- ScGaPAs [R3m], same cell size and shape as InGaPAs: GGA-PBEsol Hill-averaged shear modulus G_H 7.77 GPa, modulus of elasticity (Hill average) 22.46 GPa, C11 93.06 GPa, C12 49.37 GPa, C13 53.65 GPa
- ZrNbSi2 [R-3m]: SevenNet-0 (machine-learned potential) (remark: doubtful: it relaxed to a cell whose proportions differ from the given one's by over 8%) Hill-averaged shear modulus G_H 36.52 GPa, modulus of elasticity (Hill average) 101.0 GPa, C11 202.3 GPa, C12 96.42 GPa, C13 135.2 GPa, C33 149.2 GPa
- Li2Zn2AsP [P-4m2]: GGA-PBEsol Hill-averaged shear modulus G_H 49.13 GPa, modulus of elasticity (Hill average) 117.7 GPa, Γ-point frequency of the computational cell's topmost phonon branch 398.6 cm^-1, enthalpy of mixing ΔH_mix from the F-43m end members LiZnP and LiZnAs 4.764 meV/atom, Poisson's ratio (Hill) 0.198, longitudinal wave speed c_L in a polycrystal 5.501 km s⁻¹
- KF [Fm-3m], at 15 GPa: PET-OMAD-S (machine-learned potential) Hill-averaged shear modulus G_H 21.94 GPa, modulus of elasticity (Hill average) 61.21 GPa, C11 219.5 GPa, C12 35.92 GPa, C44 3.21 GPa, Poisson's ratio (Hill) 0.395; vs observed: KF (Fm-3m) at ambient pressure: Young's modulus 41 GPa, C12 14.6 GPa (single crystal, 300 K), C44 12.5 GPa (single crystal, 300 K); KF (NaCl type, Fm-3m) at ambient pressure: C11 65.6 GPa (single crystal, 298 K); KF (rock salt, Fm-3m) at ambient pressure: Poisson's ratio 0.27 (298 K, Hill average of single-crystal constants, ultrasonic pulse); KF (rocksalt, Fm-3m) at ambient pressure: shear modulus 17 GPa
- zinc-blende BeSe [F-43m], -2.4% [110] uniaxial strain: GGA-PBEsol Hill-averaged shear modulus G_H 54.61 GPa, modulus of elasticity (Hill average) 134.8 GPa, energy relative to the unstrained structure 4.678 meV/atom, uniaxial stress σ (positive in tension) -3.545 GPa, Poisson's ratio (Hill) 0.234
- KLiI2 [P4/mmm]: GGA-PBEsol Hill-averaged shear modulus G_H 7.97 GPa, modulus of elasticity (Hill average) 20.42 GPa, Γ-point frequency of the computational cell's topmost phonon branch 157.8 cm^-1, Poisson's ratio (Hill) 0.280, longitudinal wave speed c_L in a polycrystal 2.741 km s⁻¹, aggregate shear-wave velocity V_S 1.515 km s⁻¹
- α-AlH3, at 3 GPa: GGA-PBEsol Hill-averaged shear modulus G_H 54.14 GPa, modulus of elasticity (Hill average) 120.9 GPa, C11 111.6 GPa, C12 2.15 GPa, C13 28.58 GPa
- NbTiN2 [R3m]: PET-MAD-S 1.6 (machine-learned potential) Hill-averaged shear modulus G_H 42.19 GPa, modulus of elasticity (Hill average) 118.6 GPa, C11 245.9 GPa, C12 175.8 GPa, C13 186.9 GPa, C33 333.1 GPa
- La3PbTe4 [Pm-3m]: PET-OMAD-S (machine-learned potential) Hill-averaged shear modulus G_H 14.04 GPa, modulus of elasticity (Hill average) 39.21 GPa, Γ-point frequency of the computational cell's topmost phonon branch 142.7 cm^-1, enthalpy of mixing ΔH_mix from the Fm-3m end members LaTe and PbTe 24.45 meV/atom, Poisson's ratio (Hill) 0.397, longitudinal wave speed c_L in a polycrystal 3.383 km s⁻¹
- AlB2-type MgB2 [P6/mmm]: PET-OMAD-S (machine-learned potential) Hill-averaged shear modulus G_H 121.8 GPa, modulus of elasticity (Hill average) 288.7 GPa, C11 442.8 GPa, C12 77.37 GPa, C13 16.40 GPa, C33 305.5 GPa; vs observed: shear modulus 115.3 GPa (ceramic, resonant ultrasound spectroscopy), Young's modulus 385 GPa (single crystal, 60 mN load, inclusion grains in sintered sample, nanoindentation)
- RuNbCN [R3m]: GGA-PBEsol Hill-averaged shear modulus G_H 74.28 GPa, modulus of elasticity (Hill average) 204.1 GPa, C11 593.9 GPa, C12 222.8 GPa, C13 166.2 GPa, C33 298.5 GPa
- rock-salt CsBr: GGA-PBEsol Hill-averaged shear modulus G_H 5.68 GPa, modulus of elasticity (Hill average) 14.81 GPa, C11 30.06 GPa, C12 3.81 GPa, C44 2.99 GPa; vs observed: CsBr (Pm-3m): shear modulus 8.9 GPa (polycrystal, 293 K, Hill average computed from single-crystal elastic constants), Young's modulus 22 GPa
- CdHgSeTe [P3m1]: Stillinger-Weber (force field) Hill-averaged shear modulus G_H 19.50 GPa, modulus of elasticity (Hill average) 51.34 GPa, C11 74.45 GPa, C12 35.43 GPa, C13 30.77 GPa, C33 77.16 GPa
- KNa3Br4 [Pm-3m]: PET-OMAD-S (machine-learned potential) Hill-averaged shear modulus G_H 10.69 GPa, modulus of elasticity (Hill average) 27.15 GPa, Γ-point frequency of the computational cell's topmost phonon branch 182.6 cm^-1, enthalpy of mixing ΔH_mix from the Fm-3m end members NaBr and KBr 30.08 meV/atom, Poisson's ratio (Hill) 0.270, longitudinal wave speed c_L in a polycrystal 3.316 km s⁻¹
- TiMo3Al2C2 [P3m1]: SevenNet-l3i5 (machine-learned potential) Hill-averaged shear modulus G_H 64.12 GPa, modulus of elasticity (Hill average) 169.7 GPa, C11 238.2 GPa, C12 108.5 GPa, C13 123.5 GPa, C33 251.0 GPa
- PdZn [P4/mmm], same cell size and shape as NiZn: PET-OMAD-S (machine-learned potential) Hill-averaged shear modulus G_H 119.3 GPa, modulus of elasticity (Hill average) 324.4 GPa, C11 592.2 GPa, C12 248.2 GPa, C13 346.7 GPa, C33 422.0 GPa